Task: estimate the DFT (PBEsol) result for CaMg6ZrB4 (space group P3m1).
Answer: formation energy from the elements -0.3 eV atom⁻¹

Task: estimate the r2SCAN meta-GGA result for TlMoO3(IO3) (space group Pna21).
Answer: formation energy from the elements -1.2 eV atom⁻¹

Task: estimate the r2SCAN+U result for potassium ferrite (KFeO2) (space group P212121).
Answer: formation energy from the elements -1.8 eV atom⁻¹
In the lab, KFeO2 (Pbca) shows a formation enthalpy of -691 kJ/mol (298 K, thermochemical tables).

Task: estimate the vdW-DF-cx result for Al2TaRu3 (space group P4/mmm).
Answer: formation energy from the elements -0.6 eV atom⁻¹

Q: What does DFT (PBEsol) give for TiCuIrAl (space group F-43m)?
A: The formation energy from the elements is -0.7 eV atom⁻¹.

Task: estimate the r2SCAN+rVV10 result for LaGeSbO6 (space group P312).
Answer: formation energy from the elements -2.4 eV atom⁻¹

Task: estimate the HSEsol result for BaAl2TeSe3 (space group C2).
Answer: formation energy from the elements -1.4 eV atom⁻¹

Task: estimate the DFT (PBE) result for CsTlBa2I6 (space group Pmn21).
Answer: formation energy from the elements -1.5 eV atom⁻¹

Q: What does DFT (PBE) give for Li3In2 (space group R-3m)?
A: The formation energy from the elements is -0.3 eV atom⁻¹.
When it is measured, the formation enthalpy is -130.5 kJ/mol (298 K, solution calorimetry in liquid tin).

Q: What does DFT (PBEsol) give for AgCuIn (space group F-43m)?
A: The formation energy from the elements is 0.1 eV atom⁻¹.

Q: What does DFT (PBEsol) give for Rb3Au7 (space group Cmmm)?
A: The formation energy from the elements is -0.2 eV atom⁻¹.

Task: estimate the r2SCAN+U+rVV10 result for ferric chloride (FeCl3) (space group Fddd).
Answer: formation energy from the elements -1.1 eV atom⁻¹
Experiment gives FeCl3 (BiI3 type, R-3) a formation enthalpy of -95.46 kcal/mol (298 K).

Q: What does r2SCAN+D4 give for Hg3Sb2F12 (space group P-1)?
A: The formation energy from the elements is -2.1 eV atom⁻¹.

Q: What does r2SCAN meta-GGA give for SrCa2 (space group I4/mmm)?
A: The formation energy from the elements is 0.0 eV atom⁻¹.

Q: What does r2SCAN meta-GGA give for YPt2Sn (space group P63/mmc)?
A: The formation energy from the elements is -1.1 eV atom⁻¹.

Q: What does r2SCAN+U give for AlU3O6(OH)6 (space group R-3)?
A: The formation energy from the elements is -2.5 eV atom⁻¹.

Task: estimate the r2SCAN meta-GGA result for Ti3Mo3Al2 (space group R32).
Answer: formation energy from the elements -0.3 eV atom⁻¹

Q: What does DFT-LDA give for LiAsH6 (space group R-3)?
A: The formation energy from the elements is 0.1 eV atom⁻¹.

Task: estimate the DFT (PBEsol) result for Pb2DyTaO6 (space group R3).
Answer: formation energy from the elements -2.4 eV atom⁻¹

Task: estimate the r2SCAN meta-GGA result for ZrTaB2N (space group R3m).
Answer: formation energy from the elements -1.1 eV atom⁻¹

Task: estimate the r2SCAN+rVV10 result for HfMoN2O2 (space group C2/m) (remark: doubtful: it includes the strain energy of another functional's geometry).
Answer: formation energy from the elements -1.9 eV atom⁻¹

Task: estimate the r2SCAN+U result for LiCa4MnRu2O12 (space group P21/c).
Answer: formation energy from the elements -2.3 eV atom⁻¹

Task: estimate the SevenNet-0 (machine-learned potential) result for TaRu2Al (space group P4/mmm).
Answer: formation energy from the elements -0.6 eV atom⁻¹

Task: estimate the r2SCAN meta-GGA result for lanthanum monotelluride (LaTe) (space group P63/mmc).
Answer: formation energy from the elements -1.8 eV atom⁻¹
Experimentally, LaTe (Fm-3m) has a formation enthalpy of -279.2 kJ/mol, or -1.447 eV/atom (298 K, Knudsen effusion mass spectrometry).

Task: estimate the r2SCAN+rVV10 result for Pt6HgIn5 (space group Imm2).
Answer: formation energy from the elements -0.5 eV atom⁻¹

Task: estimate the r2SCAN meta-GGA result for FeN4 (space group P4/mmm).
Answer: formation energy from the elements 0.2 eV atom⁻¹

Q: What does r2SCAN+rVV10 give for CeCl2F6 (space group Immm)?
A: The formation energy from the elements is -2.3 eV atom⁻¹.

Task: estimate the r2SCAN meta-GGA result for CsCu2F7 (space group Pmc21).
Answer: formation energy from the elements -2.0 eV atom⁻¹

Q: What does r2SCAN+rVV10 give for TlCo2AlO6 (space group C2/m)?
A: The formation energy from the elements is -1.7 eV atom⁻¹.

Q: What does r2SCAN meta-GGA give for Nb2CN (space group R-3m)?
A: The formation energy from the elements is -0.9 eV atom⁻¹.

Task: estimate the DFT-LDA result for HfTaN2 (space group P-6m2).
Answer: formation energy from the elements -2.1 eV atom⁻¹

Task: estimate the DFT (PBE) result for Cs3Bi2I6Cl3 (space group P-3m1).
Answer: formation energy from the elements -1.2 eV atom⁻¹